Simulation summary

Within HSE06, K4MgTe3O12 (R-3m) is found to have a theoretical energy band gap of 0.0 eV.
Within PBE0@PBE, tetragonal GaAl2P3 (I-4m2, tetragonal) (remark: doubtful: the k-mesh, or the interpolation on it, may be too coarse) is found to have a theoretical energy band gap of 2.9 eV.
Within HSE06, tetragonal YZnAsO (P4/nmm, tetragonal) is found to have a theoretical energy band gap of 1.8 eV. In the lab, it shows a band gap of 1.9 eV (optical).
Within r²SCAN, monoclinic K5BiO4 (Cm, monoclinic) is found to have a theoretical energy band gap of 1.9 eV.